Calculated properties

* rhombohedral AgBa3SbO6 (R-3c), ion: Mn4+: a hybrid's calculation of manganese's light (HSE06 ΔSCF on r²SCAN+U's structure, scaled to measurement) Mn⁴⁺ ²E emission energy 1.85 eV